DFT results

With hybrid DFT (HSE06), we obtain for ordered Ge₀.₅Si₀.₅C (P4̄m2) a calculated Eg of 2.32 eV.
Calculations on InGa2P2As (P3m1) with GW (G₀W₀@PBE) yield a calculated Eg of 1.13 eV.
Calculations on ordered ZnS₀.₅Te₀.₅ (R3m) (ε_biax = +1.5% in the (0001) plane) with HSE06@PBE yield a calculated Eg of 1.14 eV. In the lab, unstrained ZnS0.5Te0.5 (alloy) shows a band gap of 2.36 eV.
With DFT-PBE, we obtain for BaPbF₂Br₂ (R3̄m) a calculated Eg of 2.78 eV.
Calculations on Lu₂ZrF₁₀ (P2₁) with DFT (r2SCAN) yield a calculated Eg of 6.04 eV.
With DFT-PBE, we obtain for Rb2Hg2PdCl8 (C2/m) a calculated Eg of 1.81 eV.
With HSE06 with spin-orbit coupling, we obtain for SrMg₂Bi₂ (P3̄m1) a calculated Eg of 0.48 eV.
Calculations on ZrSiC₂ (R3m) with DFT-PBEsol yield a calculated Eg of 0.94 eV.
With DFT (r2SCAN), we obtain for orthorhombic samarium manganite (remark: 4f levels left out) a calculated Eg of 0.90 eV.
Calculations on Li₂SrMgF₆ (P1) with an optimally tuned hybrid with spin-orbit coupling yield a calculated Eg of 12.63 eV.
Calculations on t-lanthanum vanadate with DD-r²SCANH with spin-orbit coupling yield a calculated Eg of 5.67 eV. In the lab, LaVO4 (monoclinic monazite, P21/c) shows a band gap of 3.4 eV (powder, 300 K, diffuse reflectance).
With hybrid DFT (HSE06), we obtain for β-gallium selenide (P6₃/mmc) a calculated Eg of 1.88 eV. In experiments on it, the band gap is 2.0 eV.
With hybrid DFT (HSE06), we obtain for calcium metaborate (Aea2) a calculated Eg of 7.16 eV.
With hybrid DFT (HSE06), we obtain for Tl₃BS₃ (P2₁/m) a calculated Eg of 1.50 eV.
Calculations on antiperovskite ZnCNi₃ with DFT (LDA) yield a calculated Eg of 0.00 eV.
With GW (G₀W₀@PBE), we obtain for cubic barium titanate (Pm3̄m) a calculated Eg of 3.05 eV. Experiment gives it a band gap of 3.41 eV (thermal gap from high-temperature equilibrium conductivity (above 600 C), conductivity minimum vs PO2).